Computed values

Within DFT-HSE06, BiGaO3 (P21/c) is found to have a cell parameter a of 7.267 Å, a lattice parameter b of 5.218 Å and a cell parameter along the c axis of 8.822 Å.

Within DFT-PBEsol, orthorhombic Si₅C (#44) is found to have a cell parameter a of 3.535 Å, a lattice parameter b of 10.80 Å, a cell parameter along the c axis of 5.086 Å, a D_calc of 2.606 g/cm^3, a mean nearest-neighbour distance of 2.057 Å and a shortest Si–X distance (X in the first shell) of 1.902 Å.

tetragonal Ba₂SrLa₃Ca₆ (#107) was studied in DFT-r2SCAN, where its cell parameter a equals 6.204 Å, its cell parameter along the c axis equals 28.71 Å, its D_calc equals 3.064 g/cm^3, its mean nearest-neighbour distance equals 3.839 Å and its average distance from Ba to its 14 nearest neighbors equals 4.355 Å.

monoclinic ordered AgGaS₁.₅Te₀.₅ (#5) (biaxially strained by +3% in the (001) plane) was studied in DFT-HSE06, where its cell parameter a equals 12.55 Å, its lattice parameter b equals 6.011 Å, its cell parameter along the c axis equals 5.880 Å, its D_calc equals 4.906 g/cm^3, its mean nearest-neighbour distance equals 2.426 Å and its shortest Te–X distance (X in the first shell) equals 2.598 Å.

tetragonal CrCoPt₆ (#99) (biaxially strained by -2% in the (001) plane) was studied in DFT-r2SCAN, where its cell parameter a equals 3.808 Å, its cell parameter along the c axis equals 7.939 Å, its D_calc equals 18.48 g/cm^3, its mean nearest-neighbour distance equals 2.693 Å, its shortest Cr–X distance (X in the first shell) equals 2.693 Å and its longest Cr bond length in the first coordination shell equals 2.767 Å.

Within DFT-r2SCAN, monoclinic ordered Ge₀.₅Sn₀.₅S₀.₂₅Te₀.₆₂₅Se₀.₁₂₅ (#10) (biaxially strained by +1.5% in the (001) plane) is found to have a cell parameter a of 7.412 Å, a lattice parameter b of 4.290 Å, a cell parameter along the c axis of 13.92 Å, a D_calc of 5.896 g/cm^3, a mean nearest-neighbour distance of 2.942 Å and a longest S bond length in the first coordination shell of 2.852 Å.

Within DFT-r2SCAN, rhombohedral Y₃C (#166) is found to have a cell parameter a of 3.600 Å, a cell parameter along the c axis of 27.55 Å, a D_calc of 4.490 g/cm^3 and a mean nearest-neighbour distance of 2.759 Å.

Within DFT-HSE06, polydymite (Ni₃S₄) is found to have a cell parameter a of 9.615 Å. Experiment gives it a = 9.489 Å (powder, X-ray diffractometer).

Within DFT-HSE06, monoclinic TlHClBr (#8) is found to have a cell parameter a of 8.902 Å, a lattice parameter b of 5.152 Å and a cell parameter along the c axis of 7.353 Å.

Within DFT-r2SCAN, tetragonal Li₂BaGeO₄ (#121) is found to have a cell parameter a of 5.393 Å and a cell parameter along the c axis of 7.149 Å.

Within DFT-r2SCAN, a Pd-for-Cu substitution (site 2 of 2) in tetragonal Cu₂ZnSnS₄ (#82) (1 of 8 replaced) is found to have a cell parameter a of 5.421 Å, a cell parameter along the c axis of 10.89 Å, an average distance from the impurity site to the 4 nearest atoms of 2.393 Å and a relative change in mean atomic volume of 0.868 %.

Within DFT-r2SCAN, a H-for-O substitution (4-fold site) in orthorhombic NiCu₃O₆ (#65) (1 of 18 replaced) (remark: doubtful) is found to have a cell parameter a of 7.127 Å, a lattice parameter b of 9.524 Å, a cell parameter along the c axis of 2.847 Å, an average distance from the impurity site to the 2 nearest atoms of 1.670 Å and a relative change in mean atomic volume of -0.901 %.

Hf substituting for Sc in Sr2ScBiO6 (P21/c) (1 in 4) was studied in DFT-r2SCAN, where its cell parameter a equals 5.806 Å, its lattice parameter b equals 5.866 Å, its cell parameter along the c axis equals 10.07 Å, its average distance from the impurity site to the 6 nearest atoms equals 2.077 Å and its relative change in mean atomic volume equals 1.525 %.

orthorhombic Cu₃Al (#71) was studied in DFT-PBEsol, where its cell parameter a equals 4.077 Å, its lattice parameter b equals 4.079 Å, its cell parameter along the c axis equals 5.768 Å, its D_calc equals 7.535 g/cm^3, its mean nearest-neighbour distance equals 2.497 Å and its average distance from Al to its 8 nearest neighbors equals 2.497 Å.

tetragonal HgGeBi₂ (#122) was studied in DFT-r2SCAN, where its cell parameter a equals 6.638 Å, its cell parameter along the c axis equals 12.74 Å, its D_calc equals 8.176 g/cm^3 and its mean nearest-neighbour distance equals 2.804 Å.

Within DFT-r2SCAN, trigonal Ta₅Nb (#164) (-1.5% [0001] uniaxial strain) is found to have a cell parameter a of 4.707 Å, a cell parameter along the c axis of 5.629 Å, a D_calc of 15.34 g/cm^3, a mean nearest-neighbour distance of 2.805 Å, a shortest Nb–X distance (X in the first shell) of 2.815 Å and a longest Nb bond length in the first coordination shell of 2.865 Å.

A Ga-for-Fe substitution in tetragonal LaFeCN (#129) (1 of 8 replaced) was studied in DFT-r2SCAN, where its cell parameter a equals 3.642 Å, its cell parameter along the c axis equals 7.684 Å, its average distance from the impurity site to the 4 nearest atoms equals 2.288 Å and its relative change in mean atomic volume equals 4.539 %.

tetragonal Ti₃Ir₂Pt (#123) (biaxially strained by +2.4% in the (001) plane) was studied in DFT-r2SCAN, where its cell parameter a equals 2.957 Å, its cell parameter along the c axis equals 10.51 Å, its D_calc equals 13.06 g/cm^3, its mean nearest-neighbour distance equals 2.710 Å, its shortest Pt–X distance (X in the first shell) equals 2.789 Å and its longest Pt bond length in the first coordination shell equals 2.957 Å.

Within DFT-r2SCAN, Cu3PS4 (P-43m) is found to have a cell parameter a of 5.160 Å.

Within DFT-r2SCAN, hexagonal Hf₂GaC (#194) is found to have a cell parameter a of 3.280 Å and a cell parameter along the c axis of 13.91 Å.

trigonal Pd₃P₂S₈ (#164) was studied in r2SCANh, where its cell parameter a equals 7.053 Å and its cell parameter along the c axis equals 7.313 Å. Experimentally, Pd3P2S8 (P-3m1) has a = 6.836, c = 7.239 Å (trigonal, single crystal).

bixbyite Sc₂O₃ was studied in DFT-HSE06, where its cell parameter a equals 9.824 Å. Experimentally, it has a = 9.841 Å (powder X-ray diffraction).

Within DFT-r2SCAN, HfAu2In (P4/mmm) is found to have a cell parameter a of 3.242 Å, a cell parameter along the c axis of 7.447 Å, a D_calc of 14.57 g/cm^3 and a mean nearest-neighbour distance of 2.928 Å.

Within DFT-r2SCAN, TiAl3-type Pd₃In (+0.75% [110] uniaxial strain) is found to have a cell parameter a of 4.140 Å, a cell parameter along the c axis of 7.477 Å, a D_calc of 11.25 g/cm^3, a mean nearest-neighbour distance of 2.789 Å, a shortest In–X distance (X in the first shell) of 2.789 Å and a longest In bond length in the first coordination shell of 2.938 Å. Experimentally, unstrained Pd3In (I4/mmm) has a = 4.1, c = 7.476 Å.

Within DFT-r2SCAN, Zr substituting for Hf in HfIrCuAl (F-43m) (1 in 8) is found to have a cell parameter a of 6.257 Å, an average distance from the impurity site to the 8 nearest atoms of 2.731 Å and a relative change in mean atomic volume of 0.221 %.

Within HSE06+D3, monoclinic C₁₃H₁₀N₄O₅ (#5) (biaxially strained by -1.5% in the (010) plane) is found to have a cell parameter a of 20.48 Å, a lattice parameter b of 4.734 Å, a cell parameter along the c axis of 6.622 Å, a D_calc of 1.626 g/cm^3, a mean nearest-neighbour distance of 1.147 Å and a shortest C–X distance (X in the first shell) of 1.078 Å. In the lab, C13H10N4O5 (C2) shows a = 20.95, b = 4.712, c = 6.715 Å (single crystal, single-crystal X-ray diffraction, on the paper's own axes).

hcp Dy (#194) was studied in BEEF-vdW, where its cell parameter a equals 3.611 Å and its cell parameter along the c axis equals 5.628 Å. Measurements on Dy (P63/mmc) find a = 3.59, c = 5.65 Å (hexagonal).

rhombohedral NiPtO₃ (#148) was studied in DFT-r2SCAN, where its cell parameter a equals 5.162 Å, its cell parameter along the c axis equals 13.69 Å, its D_calc equals 9.518 g/cm^3 and its mean nearest-neighbour distance equals 1.993 Å.

Within DFT-r2SCAN, InBi (P4/nmm) (+0.8% biaxial strain in the (110) plane) is found to have a cell parameter a of 4.876 Å, a cell parameter along the c axis of 5.352 Å, a D_calc of 8.453 g/cm^3, a mean nearest-neighbour distance of 3.090 Å, a shortest Bi–X distance (X in the first shell) of 3.090 Å and a longest Bi bond length in the first coordination shell of 3.090 Å. Experiment gives unstrained InBi (tetragonal PbO (B10) type, P4/nmm) a = 5 Å (X-ray diffraction).

Within DFT-r2SCAN, orthorhombic WMoRuNi (#25) (+0.8% [010] uniaxial strain) is found to have a cell parameter a of 2.747 Å, a lattice parameter b of 4.357 Å, a cell parameter along the c axis of 4.674 Å, a D_calc of 13.05 g/cm^3, a mean nearest-neighbour distance of 2.653 Å and a shortest W–X distance (X in the first shell) of 2.685 Å.

trigonal Mg₃FeAl₉Si₅ (#157) was studied in DFT-r2SCAN, where its cell parameter a equals 6.587 Å and its cell parameter along the c axis equals 7.840 Å.

tetragonal SrPt₄Ge₂ (#136) was studied in DFT-r2SCAN, where its cell parameter a equals 7.921 Å and its cell parameter along the c axis equals 3.964 Å.